crystal  space group  case  theory  result  observed
YbIrH<sub>3</sub>  Pm-3m  element: Ir  PBEsol, harmonic  ratio of the lowest phonon gap's upper edge to its lower (1 if there is no gap) by PBEsol 3.46; zero-point energy by PBEsol 104.3 meV per atom; vibrational entropy at 298 K by PBEsol 104.0 J/(mol K); frequency of the octahedra's tilt (negative if imaginary) by PBEsol 499 cm⁻¹; mean frequency of Ir's vibrations by PBEsol 105 cm⁻¹; mean force constant of Ir by PBEsol 173 N/m  -
SrCaPb  Pnma  -  PBEsol, quasi-harmonic to first order, at constant pressure, with the electrons' part, if any  heat capacity at constant pressure at 300 K by PBEsol 74.7 J/(mol K)  -
TaNiB<sub>2</sub>  Pnma  -  r2SCAN, quasi-harmonic to first order, at constant pressure, with the electrons' part, if any  heat capacity at constant pressure at 300 K by r2SCAN 74.0 J/(mol K)  -
Pb2Si3O8  I-43m  -  a learned potential, harmonic, on a structure that the potential relaxed and DFT didn't  ratio of the lowest phonon gap's upper edge to its lower (1 if there is no gap) by a learned potential 1.65; zero-point energy by a learned potential 84.8 meV per atom; vibrational entropy at 298 K by a learned potential 252 J/(mol K)  -
CuAgAl2S4  I-4  -  PET-OMAD-S (machine-learned potential)  mean linear thermal expansion coefficient at 300 K 5.910 10⁻⁶/K; mean Grüneisen parameter at 300 K 0.753; heat capacity at constant pressure at 300 K 175.60 J/(mol K); entropy at 298.15 K 235.68 J/(mol K)  -
hexagonal close-packed Re  -  -  GGA-PBEsol  lowest optical phonon at the zone centre (negative if imaginary) 81.75 cm⁻¹; mean linear thermal expansion coefficient at 300 K 5.525 10⁻⁶/K; thermal expansion coefficient across the c axis at 300 K 5.973 10⁻⁶/K; thermal expansion coefficient along the c axis at 300 K 4.630 10⁻⁶/K; mean Grüneisen parameter at 300 K 2.376; heat capacity at constant pressure at 300 K 24.83 J/(mol K)  linear thermal expansion coefficient 7 10⁻⁶/K (298 K), linear thermal expansion coefficient 6.7 10⁻⁶/K (hcp (A3), in the basal plane, 293 to 773 K), linear thermal expansion coefficient 6.25 10⁻⁶/K (along c, 293 to 1200 K), Grüneisen parameter 2.44, heat capacity 24.9 J/(mol K) (300 K)
MgCNi3  Pm-3m  -  GGA-PBEsol  lowest optical phonon at the zone centre (negative if imaginary) 137.5 cm⁻¹; mean linear thermal expansion coefficient at 300 K 8.600 10⁻⁶/K; mean Grüneisen parameter at 300 K 1.508; heat capacity at constant pressure at 300 K 108.00 J/(mol K); entropy at 298.15 K 132.85 J/(mol K)  -
CuPt-ordered InGaP2  R3m  -  PET-OMAD-S (machine-learned potential)  lowest optical phonon at the zone centre (negative if imaginary) 56.72 cm⁻¹; mean linear thermal expansion coefficient at 300 K 4.705 10⁻⁶/K; thermal expansion coefficient across the c axis at 300 K 3.358 10⁻⁶/K; thermal expansion coefficient along the c axis at 300 K 7.398 10⁻⁶/K; mean Grüneisen parameter at 300 K 0.606; heat capacity at constant pressure at 300 K 89.68 J/(mol K)  -
rock salt LiF  -  at 15 GPa  GGA-PBE  mean linear thermal expansion coefficient at 300 K 16.23 10⁻⁶/K; mean Grüneisen parameter at 300 K 1.415; heat capacity at constant pressure at 300 K 37.96 J/(mol K); entropy at 298.15 K 28.12 J/(mol K)  LiF (Fm-3m) at ambient pressure: linear thermal expansion coefficient 37 10⁻⁶/K (273 to 373 K), Grüneisen parameter 1.6 (298 K, thermodynamic Grüneisen parameter), heat capacity 40.16 J/(mol K); LiF (rock-salt, Fm-3m) at ambient pressure: standard entropy 8.523 cal/(mol K)
Hf<sub>2</sub>TcIn  P4/mmm  -  r2SCAN, harmonic, at constant volume  harmonic heat capacity at 298 K by r2SCAN 96.0 J/(mol K)  -
α-cristobalite SiO<sub>2</sub>  P4<sub>1</sub>2<sub>1</sub>2  -  GGA-PBEsol  lowest optical phonon at the zone centre (negative if imaginary) 45.13 cm⁻¹; mean linear thermal expansion coefficient at 300 K 28.28 10⁻⁶/K; thermal expansion coefficient across the c axis at 300 K 21.59 10⁻⁶/K; mean Grüneisen parameter at 300 K 0.628; heat capacity at constant pressure at 300 K 46.11 J/(mol K); entropy at 298.15 K 47.31 J/(mol K)  linear thermal expansion coefficient 12.5 10⁻⁶/K (α-cristobalite, 293 to 373 K), heat capacity 44.2 J/(mol K) (α-cristobalite), standard entropy 10.19 cal/(mol K) (β-cristobalite, 298 K, low-temperature form, below 523 K); SiO2 (quartz, P3121): Grüneisen parameter 0.667
LiCaLaN<sub>2</sub>  P3m1  -  a learned potential, harmonic, on a structure that the potential relaxed and DFT didn't  ratio of the lowest phonon gap's upper edge to its lower (1 if there is no gap) by a learned potential 1; zero-point energy by a learned potential 52.2 meV per atom; vibrational entropy at 298 K by a learned potential 116.5 J/(mol K)  -
CsPaSe<sub>3</sub>  Pm-3m  element: Cs  r2SCAN+rVV10, harmonic  ratio of the lowest phonon gap's upper edge to its lower (1 if there is no gap) by r2SCAN 1.3; zero-point energy by r2SCAN 18.6 meV per atom; vibrational entropy at 298 K by r2SCAN 237.5 J/(mol K); frequency of the octahedra's tilt (negative if imaginary) by r2SCAN 29 cm⁻¹; mean frequency of Cs's vibrations by r2SCAN 55 cm⁻¹; mean force constant of Cs by r2SCAN 24 N/m  -
BaSrSnO4  C2/m  -  a learned potential, harmonic, on a structure that the potential relaxed and DFT didn't  ratio of the lowest phonon gap's upper edge to its lower (1 if there is no gap) by a learned potential 1.05; zero-point energy by a learned potential 52.2 meV per atom; vibrational entropy at 298 K by a learned potential 179.9 J/(mol K)  -
Ta<sub>2</sub>Ni<sub>2</sub>H<sub>3</sub>  Cm  element: H  a learned potential, harmonic, on a structure that the potential relaxed and DFT didn't  ratio of the lowest phonon gap's upper edge to its lower (1 if there is no gap) by a learned potential 1.08; zero-point energy by a learned potential 122.9 meV per atom; vibrational entropy at 298 K by a learned potential 143.5 J/(mol K); mean frequency of H's vibrations by a learned potential 1333 cm⁻¹; root-mean-square displacement of H along one axis at 298 K by a learned potential 0.126 Å  -
CsCl-type ScRh  -  -  PET-OMAD-S (machine-learned potential)  mean linear thermal expansion coefficient at 300 K 10.11 10⁻⁶/K; mean Grüneisen parameter at 300 K 1.758; heat capacity at constant pressure at 300 K 47.50 J/(mol K); entropy at 298.15 K 63.00 J/(mol K)  -
merwinite (Ca<sub>3</sub>MgSi<sub>2</sub>O<sub>8</sub>)  -  -  r2SCAN, quasi-harmonic to first order, at constant pressure, with the electrons' part, if any  heat capacity at constant pressure at 300 K by r2SCAN 255 J/(mol K)  heat capacity 60.3 cal/(mol K) (298 K)
cristobalite-type BPO<sub>4</sub>  -  -  GGA-PBEsol  lowest optical phonon at the zone centre (negative if imaginary) 222.9 cm⁻¹; mean linear thermal expansion coefficient at 300 K 7.267 10⁻⁶/K; thermal expansion coefficient across the c axis at 300 K 12.11 10⁻⁶/K; mean Grüneisen parameter at 300 K 0.552; heat capacity at constant pressure at 300 K 79.80 J/(mol K); entropy at 298.15 K 64.38 J/(mol K)  linear thermal expansion coefficient 9 10⁻⁶/K (298 to 1273 K), linear thermal expansion coefficient 12.9 10⁻⁶/K (powder, in the basal plane, 298 to 1173 K, high-temperature X-ray diffraction)
SrSm<sub>2</sub>BeO<sub>5</sub>  P222<sub>1</sub>  -  r2SCAN, harmonic, at constant volume  harmonic heat capacity at 298 K by r2SCAN 175.5 J/(mol K)  -
NbFeSb  F-43m  -  GGA-PBEsol  mean linear thermal expansion coefficient at 300 K 6.526 10⁻⁶/K; mean Grüneisen parameter at 300 K 1.620; heat capacity at constant pressure at 300 K 69.09 J/(mol K); entropy at 298.15 K 83.10 J/(mol K)  linear thermal expansion coefficient 9 10⁻⁶/K (polycrystal, 99% dense, 300 to 1073 K, push-rod dilatometer)
Cs6PdAu4H18  I4/mmm  -  a learned potential, harmonic, on a structure that the potential relaxed and DFT didn't  ratio of the lowest phonon gap's upper edge to its lower (1 if there is no gap) by a learned potential 2.9; zero-point energy by a learned potential 127.5 meV per atom; vibrational entropy at 298 K by a learned potential 737 J/(mol K)  -
Ca<sub>3</sub>NF<sub>3</sub>  Pm-3m  -  PBEsol, harmonic  ratio of the lowest phonon gap's upper edge to its lower (1 if there is no gap) by PBEsol 1; zero-point energy by PBEsol 46.0 meV per atom; vibrational entropy at 298 K by PBEsol 171.5 J/(mol K); harmonic heat capacity at 298 K by PBEsol 153.3 J/(mol K)  -
D022 TaAl<sub>3</sub>  -  -  PET-OMAD-S (machine-learned potential)  mean linear thermal expansion coefficient at 300 K 13.53 10⁻⁶/K; mean Grüneisen parameter at 300 K 2.144; heat capacity at constant pressure at 300 K 90.88 J/(mol K); entropy at 298.15 K 100.48 J/(mol K)  linear thermal expansion coefficient 11.7 10⁻⁶/K
ordered CoI<sub>0.5</sub>Br<sub>2.5</sub>  P4<sub>1</sub>2<sub>1</sub>2  -  a learned potential, harmonic, at constant volume, on a structure that the potential relaxed and DFT didn't  harmonic heat capacity at 298 K by a learned potential 93.6 J/(mol K)  -